We ran r2SCAN on VMnIrGa (space group I-4m2) and found that its field gradient Vzz (V) is -1.36 ×10²¹ V/m², its field gradient's asymmetry (V) is 0.00, its quadrupole coupling size (V) is 1.71 MHz, its highest NQR line (V) is 0.367 MHz and its field gradient's asymmetry (Mn) is 0.00.
When Ti3RhMn2 (space group P4/mmm, #123) is calculated with r2SCAN (remark: doubtful), the computed band gap is 0.00 eV.
We ran r2SCAN+rVV10 on RbKAuSb (space group Ama2) and found that its electrons per atom (filled shells, Rb 4p) is 6.0, its band centre from the valence band top (filled shells, Rb 4p) is -11.98 eV, its electrons per atom (filled shells, K 3p) is 6.0, its band centre from the valence band top (filled shells, K 3p) is -14.88 eV, its electrons per atom (filled shells, Au 5d) is 9.8 and its band centre from the valence band top (filled shells, Au 5d) is -3.66 eV.
We ran r2SCAN on Cu4ZnSn (space group F-43m, #216) and found that its mean Bader charge (Cu) is -0.16 e, its mean Bader charge (Zn) is 0.37 e and its mean Bader charge (Sn) is 0.29 e.
We ran r2SCAN+rVV10 on Ba7BiSb2O2 (space group I4/mmm) and found that its colour CIELAB (L*) is 63, its colour CIELAB (a*) is -5, its colour CIELAB (b*) is -2 and its colour CIELAB (C*) is 5.
We ran r2SCAN+SOC on free carriers (electrons) in MgCdGe2As4 (space group I-4, #82) and found that its highest power factor over relaxation time (with a coefficient of at least 100 microvolt per K, 300 K) is 0.99 ×10¹⁰ W/(m K² s).
We ran DD-RSH-CAM on the point defect Mo_V in brannerite-type ZnV2O6 (space group C2/m, #12) (remark: further charges may be stable) and found that its transition level below conduction band (+1/0) is 2.44 eV.
When K2SiN2 (space group Ibam, #72) is calculated with r2SCAN, the mean Bader charge (K) is 0.79 e, the mean Bader charge (Si) is 3.08 e and the mean Bader charge (N) is -2.33 e.
When SrLa5Mg6 (space group Immm, #71) is calculated with r2SCAN, the resistivity times mean free path along worst axis is 30.5 ×10⁻¹⁶ Ω m² and the spin polarisation of current is -4 %.
We ran r2SCAN on Cs2NaSbClF5 (space group I4mm, #107) and found that its formation energy is -2.62 eV/atom.
When LiBa2PtO6 (space group I4/mmm, #139) is calculated with PET-OMAD-S (machine-learned potential), the volume is 13.0 Å³/atom.
We ran r2SCAN on Ba3Ir2Ga (space group P2_1/c, #14) and found that its resistivity times mean free path along worst axis is 139 ×10⁻¹⁶ Ω m².
We ran r2SCAN with HSE06 band edges on the point defect N_As in PtAs2 (space group Pa-3, #205) (growth conditions most conducive to defect formation) and found that its formation energy with Fermi level in mid gap is 3.33 eV.
When Mg2Rh (space group I4/mcm, #140) is calculated with SevenNet-l3i5 (machine-learned potential), the bulk modulus is 70 GPa.
When Ba2LaAlS5 (space group Cmc2_1, #36) (300 K) is calculated with r2SCAN+rVV10, the median speed (heat carriers along the worst direction) is 1.7 km/s and the median lifetime (heat carriers along the worst direction) is 22 ps.
We ran r2SCAN+U on Y2Cu2O5 (space group C2/m) and found that its energy above hull is 69 meV/atom and its density is 5.84 g/cm³.
Measurements on CuCrO2 (R-3m) find a thermal conductivity of 5.5 W/(m K) (polycrystal, 300 K). When delafossite CuCrO2 is calculated with HSE06 (remark: without scattering by spins), the lattice thermal conductivity along a at 300 K by the Boltzmann equation in HSE06 is 77.60 W/(m K), the lattice thermal conductivity along b at 300 K by the Boltzmann equation in HSE06 is 77.60 W/(m K), the lattice thermal conductivity along c at 300 K by the Boltzmann equation in HSE06 is 90.73 W/(m K), the mean lattice thermal conductivity with one isotope of each element at 300 K by the Boltzmann equation in HSE06 is 84.12 W/(m K) and the lattice thermal conductivity in its best direction at 300 K by the Boltzmann equation in HSE06 is 90.73 W/(m K).
When Cu2ZnSnSe4 (space group I-42m) (-2.4% uniaxial strain along [110], other dimensions held) is calculated with PET-OMAD-S (machine-learned potential), the lowest optical phonon at the zone centre (negative if imaginary) is 55.39 cm⁻¹.
We ran r2SCAN on the (101) face of body-centered tetragonal Pa (top layer Pa, then Pa) and found that its tensile surface stress averaged over directions is 1.9 N/m.
We ran r2SCAN+SOC on free carriers (electrons) in PbAl2S4 (space group Cccm, #66) and found that its Seebeck coefficient at 300 K (doping 1e+18 per cm³) is -537 μV/K, its Seebeck coefficient at 300 K (doping 1e+19 per cm³) is -339 μV/K, its Seebeck coefficient at 300 K (doping 1e+20 per cm³) is -152 μV/K and its Seebeck coefficient at 300 K (doping 1e+21 per cm³) is -38 μV/K.
When holes in chalcopyrite ZnGeP2 (space group I-42d) is calculated with HSE06+SOC, the Seebeck coefficient at 900 K (doping 1e+18 per cm³) is 670 μV/K, the Seebeck coefficient at 900 K (doping 1e+19 per cm³) is 472 μV/K, the Seebeck coefficient at 900 K (doping 1e+20 per cm³) is 280 μV/K and the Seebeck coefficient at 900 K (doping 1e+21 per cm³) is 115 μV/K.
As measured, TlCuSe2 (I-42d) has a formation enthalpy of -98 kJ/mol (at 298 K, by electromotive force measurements). We ran LAK on TlCuSe2 (space group I-42d, #122) and found that its formation energy is -0.28 eV/atom.
When Na3MnCr3O8 (space group R-3m, #166) is calculated with r2SCAN+U shifted to the HSE06 gap, the refractive index at 589 nm (across c) is 2.18 and the refractive index at 589 nm (along c) is 1.92.
When the cubic strontium zirconate (110)/monoclinic scandium niobate (110) interface is calculated with r2SCAN+rVV10, the work of separation is 1.66 J/m², the shortest distance across is 1.84 Å and the interface dipole is -0.140 eV.